Compound	Symmetry	Case	experiment	Theory	Remark	Calculated electronic band gap [eV]
Fe3Sb4O6F6	R3m	-	-	r2SCAN+U	-	1.4
B2Co2La	I4/mmm	-	band gap 0 eV (metallic, no gap)	r2SCAN+rVV10	-	0.0
γ-CuI	F-43m	-	band gap 2.95 eV (sphalerite, 298 K, direct)	HSE06+D3	-	2.7
AlBNP	P3m1	ε_biax = +1.6% in the (0001) plane	-	SCAN	-	1.7
NaBr	Fm-3m	on the lattice of AgBr	unstrained NaBr (Fm-3m): band gap 7.1 eV	DFT (PBEsol)	-	4.5
zinc-blende AsGa	-	[110] axis strained uniaxially by +2%	unstrained AsGa (cubic, F-43m): band gap 1.4 eV (298 K)	PBEsol0	doubtful: the step to a band edge, which was taken from another method's bands, may not hold here	1.3
CuCo(CN)2	Cc	-	-	DFT (r2SCAN)	-	0.9
rock-salt CaSe	Fm-3m	-	band gap 3.85 eV (NaCl structure, 2 K, indirect, X-Gamma)	HSE06@PBE	-	3.1
zinc-blende InP	F-43m	-	band gap 1.35 eV (sphalerite, at Γ)	GW (G0W0 from PBE)	-	1.3
rhombohedral K2O3Sn2	-	-	-	DD-r2SCANH with spin-orbit coupling	-	2.3
ordered W0.5Mo0.5N	Imm2	-	-	DFT (PBE)	-	0.0
C2NiY	Amm2	-	-	DFT (r2SCAN)	-	0.0
NiO3V	Cmcm	-	-	r2SCAN+U	-	2.1
rock-salt BaSe	Fm-3m	-	band gap 3.42 eV (NaCl structure, 2 K, indirect, X-Gamma)	GW (G0W0 from PBEsol)	-	3.1
Br6SnZr	P312	-	-	hybrid DFT (HSE06)	-	2.9
BMoW	P3m1	-	-	DFT (LDA)	-	0.0